Calculated properties

According to r²SCAN+D3(BJ), triclinic C₃H₃N₇O₃ (#2) (+1.6% biaxial strain in the (100) plane) has a volume of 10.9 Å³/atom. When unstrained C3H3N7O3 (P-1) is measured, the volume is 10.86 Å³/atom (150 K, diffraction).
According to r²SCAN+rVV10 with HSE06 band edges, P31c Ge3N4(10-10) on R3m MoS2(0001) has a valence offset (film less substrate) of -0.01 eV and a conduction offset (film less substrate) of 2.41 eV.
According to r²SCAN, the (10-11) facet of rhombohedral RuSr₃LiO₆ (#167) (a half-occupied layer of LiSr termination above O) has a surface energy of 1.45 J/m2.
At the r²SCAN level, tetragonal NbGeSb (#129) shows a field gradient Vzz (Nb) of -7.02 ×10²¹ V/m², a field gradient's asymmetry (Nb) of 0.00, a quadrupole coupling size (Nb) of 54.4 MHz, a highest NQR line (Nb) of 9.06 MHz, a field gradient Vzz (Ge) of -13.7 ×10²¹ V/m² and a field gradient's asymmetry (Ge) of 0.00.
According to r²SCAN, tetragonal Pt₉Pd₂Mn (#123) has a states at the Fermi level per eV per atom of its element (Mn 3d) of 0.23, a states at the Fermi level per eV per atom of its element (Pd 4d) of 1.55 and a states at the Fermi level per eV per atom of its element (Pt 5d) of 1.29.
According to r²SCAN+rVV10, Bi8Mo7Se14S12 (P3) has a volume of 24.8 Å³/atom.
According to r²SCAN, the (001) facet of tetragonal Rh₂YSi₂ (#139) (a half-occupied layer of Y termination above Si) has an outer atoms move out from slab middle (Y) of -0.36 Å.
According to r²SCAN+rVV10, triclinic AsSeS₅ (#1) has an exfoliation energy of 12.2 meV/Å².